{"compound": "tetragonal TiTaSi", "space_group": "P4/mbm", "method": "HSE", "bulk elastic modulus [GPa]": 194}
{"compound": "hexagonal FeI₃O₉", "space_group": "P6₃", "method": "r²SCAN", "total magnetic moment per atom [μ_B/atom]": 0.00}
{"compound": "Li3HoSb2", "space_group": "P-3m1", "system": "Fe on Li's site, site 2d at 1/3 2/3 0.15, in the growth that favours it most", "method": "r2SCAN with HSE06 band edges", "remark": "further charges may be stable", "ΔH_f (E_F = E_VBM + E_g/2) [eV]": 0.96}
{"compound": "tetragonal AlMnSc₂C", "space_group": "P4/mmm", "method": "r²SCAN", "average spin moment m_s per Mn site including the moments it induces [μ_B]": 3.04}
{"compound": "triclinic C₂₄H₁₂B₂N₄S₄", "space_group": "P1̄", "system": "0.5 GPa", "method": "r2SCAN+D3(BJ)", "volume per atom [Å3/atom]": 11.7, "expt.": "C24H12B2N4S4 (P-1) at ambient pressure: volume 12.53 Å³/atom (173 K, diffraction)"}
{"compound": "monoclinic NiYF₅", "space_group": "C2/c", "method": "r2SCAN+U shifted to the HSE06 gap", "index of refraction for c-polarized light (589 nm)": 1.48, "refractive index along the b axis at 589 nm": 1.48, "refractive index n at 589 nm for polarisation normal to (100)": 1.51}
{"compound": "tetragonal ZnNi₂Pd", "space_group": "P4/mmm", "method": "PET-OMat-S (machine-learned potential)", "remark": "without LO-TO splitting", "highest Γ-point phonon frequency [cm^-1]": 246}
{"compound": "tetragonal LaBaB₁₂", "space_group": "P4/mmm", "method": "r²SCAN", "main component V_zz of the EFG tensor at Ba [×10²¹ V/m²]": 0.05, "asymmetry parameter of the electric field gradient at Ba": 0.00, "unsigned quadrupole coupling constant (QCC) of Ba [MHz]": 0.289, "highest NQR transition frequency for Ba [MHz]": 0.145}
{"compound": "La2In", "space_group": "P-6m2", "system": "(10-10) surface, ending in half a plane of La over LaIn", "method": "r²SCAN", "mean surface energy γ [J/m^2]": 0.88, "mean direction-averaged surface stress (tensile positive) [N/m]": 0.8}
{"compound": "Ca2WO5", "space_group": "C2", "system": "at 300 K", "method": "r²SCAN", "Λ_median of heat-carrying phonons [nm]": 30, "median group speed of heat-conducting phonon modes [km/s]": 2.6, "median relaxation time of heat-carrying phonons [ps]": 10}
{"compound": "Ca2SiSe4", "space_group": "Pnma", "method": "HSE", "high-frequency dielectric constant": 4.60, "refractive index n": 2.14, "double refraction": 0.090, "normal-incidence reflectivity from ε_∞": 0.132, "electronic polarisability [Å³ per formula unit]": 25.4}
{"compound": "monoclinic HgCsBr₂F", "space_group": "P2₁/m", "method": "r2SCAN+rVV10", "energy above the hull (EAH) [meV per atom]": 10, "E_coh [eV/atom]": 2.61, "theoretical density [g/cm³]": 5.70, "heat of formation with spin-orbit effects included [eV/atom]": -1.530}
{"compound": "Rb3NaAuICl2", "space_group": "Pm", "method": "MACE-MPA-0+D3(BJ) (machine-learned potential)", "remark": "without LO-TO splitting", "highest Γ-point phonon frequency [cm^-1]": 149}
{"compound": "monoclinic Ag₂RbCsBrCl₃", "space_group": "Cm", "method": "r²SCAN", "calculated band-gap energy [eV]": 2.73}
{"compound": "hexagonal Dy (101̄0) deposited on rhombohedral CuAlO₂ (011̄2)", "method": "r2SCAN+rVV10", "minimum distance across the interface d_min [Å]": 2.13, "interfacial dipole shift [eV]": -0.08}
{"compound": "W3MoAl", "space_group": "C2/m", "method": "r²SCAN", "imaginary part of the interband dielectric function at 0.5 eV": 39, "imaginary part of the interband dielectric function at 0.75 eV": 38, "imaginary part of the interband dielectric function at 1 eV": 30, "imaginary part of the interband dielectric function at 1.25 eV": 27, "imaginary part of the interband dielectric function at 1.5 eV": 29, "imaginary part of the interband dielectric function at 2 eV": 33}
{"compound": "tetragonal S₄N₂", "space_group": "P4₂nm", "method": "r2SCAN+rVV10", "N–S nearest-neighbor distance [Å]": 1.57, "minimum S–S interatomic distance [Å]": 2.07}
{"compound": "zinc-blende ZnTe", "system": "Cl–Cl defect pair (Cl_Te–Cl_Te)", "method": "r²SCAN", "complex binding energy (isolated defects minus complex) for Cl_Te (q = +1) + Cl_Te (q = +1) → (Cl_Te-Cl_Te) (q = +2) [eV]": -0.21}
{"compound": "W8SiGe3", "space_group": "P422", "method": "HSE", "lowest ω_opt(Γ) (< 0 if imaginary) [cm^-1]": 86.03}
{"compound": "Fr2SeI4", "space_group": "I4/mmm", "method": "r2SCAN+rVV10", "unsigned quadrupole coupling constant (QCC) of I [MHz]": 988, "highest NQR transition frequency for I [MHz]": 296}
{"compound": "trigonal Nb₂GdK₂RbO₈", "space_group": "P3̄m1", "method": "r²SCAN", "ab-plane hole mass [mₑ]": 5.5, "c-axis hole effective mass [mₑ]": 6.7}
{"compound": "hexagonal Ga₃MnHf₂", "space_group": "P6₃/mmc", "method": "r²SCAN", "main component V_zz of the EFG tensor at Hf [×10²¹ V/m²]": 2.40, "asymmetry parameter of the electric field gradient at Hf": 0.46, "unsigned quadrupole coupling constant (QCC) of Hf [MHz]": 195, "highest NQR transition frequency for Hf [MHz]": 41.0, "main component V_zz of the EFG tensor at Mn [×10²¹ V/m²]": 0.89, "asymmetry parameter of the electric field gradient at Mn": 0.74}
{"compound": "cubic NiLiRb₂F₆", "space_group": "Fm3̄m", "system": "spins antiparallel between neighbouring (111) planes", "method": "r2SCAN-L", "total magnetic moment per atom [μ_B/atom]": 0.00}
{"compound": "tetragonal Co₂O₅P", "space_group": "P4₁22", "method": "r²SCAN", "largest altermagnetic band splitting [eV]": 0.38, "average altermagnetic (AM) splitting of opposite-spin bands [eV]": 0.070, "E(lowest non-altermagnetic order) − E(lowest altermagnetic order) [meV per magnetic atom]": 39.1}